crystal; symmetry; case; functional; remark; highest zone-center phonon [cm⁻¹]; experimental value
La2MgIrO6; P21/c; -; r²SCAN; without LO-TO splitting; 699; -
tungstic oxide (WO3); Cmcm; -; r²SCAN; "has imaginary modes; without LO-TO splitting"; 1009; -
La2Hg6SiGe; Amm2; -; PET-OMat-S (machine-learned potential); without LO-TO splitting; 286; -
La3ScS; Pm-3m; -; DFT-LDA; without LO-TO splitting; 353; -
Nb2IrCo3; R-3m; lattice parameters set to Zr2IrCo3 values; PET-OMat-S (machine-learned potential); without LO-TO splitting; 286; -
TaTiW8; P-1; -; GGA-PBEsol; without LO-TO splitting; 312; -
RbMgSbI6; P312; -; r²SCAN; without LO-TO splitting; 208; -
CoRuNi2Cu8; I4/mmm; -; GGA-PBEsol; without LO-TO splitting; 279; -
HfCdNAs; R-3m; -; PET-OMat-S (machine-learned potential); without LO-TO splitting; 602; -
W2Ru3Pt3; P-6m2; -; GGA-PBEsol; without LO-TO splitting; 234; -
Na2PtC2; P-3m1; -; r²SCAN; without LO-TO splitting; 1854; highest zone-centre phonon 1845 cm⁻¹ (powder, Raman)
WMoRhCu; Pmmm; lattice parameters set to WMoRhPt values; GGA-PBEsol; without LO-TO splitting; 206; -
AuO2F6; P-1; -; HSE06+D3(BJ); without LO-TO splitting; 2007; -
Sc2Pd2LiAu; Amm2; -; PET-MAD-S 1.6 (machine-learned potential); without LO-TO splitting; 418; -
ZrNiCuSi2; I-4m2; +2.4% uniaxial strain along [100], other dimensions held; SevenNet-l3i5 (machine-learned potential); without LO-TO splitting; 480; -
Mo4AuC2As; P-6m2; -; PET-OMat-S (machine-learned potential); without LO-TO splitting; 616; -
RhPdZnAl; P4mm; -; PET-MAD-S 1.6 (machine-learned potential); without LO-TO splitting; 331; -
NaNbO3; Pm-3m; at 8 GPa; HSE; without LO-TO splitting; 588; -
NbMoRu; P4/nmm; -; HSE; without LO-TO splitting; 304; -
BaCu6As2; P4/mmm; -; r²SCAN; "has imaginary modes; without LO-TO splitting"; 250; -
Cu3Au-type VIr3; -; -; HSE; without LO-TO splitting; 193; -
EuCl3·6H2O; P2/c; -; r2SCAN+rVV10; without LO-TO splitting; 3612; -
SrCaGa4O8; Imm2; -; r²SCAN; without LO-TO splitting; 794; -
Sr3Al3Ge2SbO14; P321; -; r²SCAN; without LO-TO splitting; 879; -
M-type ytterbium tantalate; -; -; r²SCAN; without LO-TO splitting; 816; -
MnPtSnO6; P42nm; -; r2SCAN+U; without LO-TO splitting; 779; -
TaNbCuAl3; R3m; under uniaxial strain of +1% in the [1-100] direction; GGA-PBEsol; without LO-TO splitting; 537; -
Al3GaP2As2; Amm2; under uniaxial strain of +1.6% in the [100] direction; r2SCAN+D3(BJ); without LO-TO splitting; 429; -
cubic cadmium(II) fluoride; -; -; r2SCAN+rVV10; without LO-TO splitting; 320; highest zone-centre phonon 315 cm⁻¹ (300 K, Raman scattering)
In3Al2P2Sb3; R3m; -; GGA-PBEsol; without LO-TO splitting; 400; -
GaAl2N3; I-4m2; +0.8% uniaxial strain along [100]; r²SCAN; without LO-TO splitting; 783; -
ErMnO3; Pnma; -; r2SCAN+U; without LO-TO splitting; 626; ErMnO3 (P63cm): highest zone-centre phonon 683 cm⁻¹ (polycrystal, 300 K, Raman)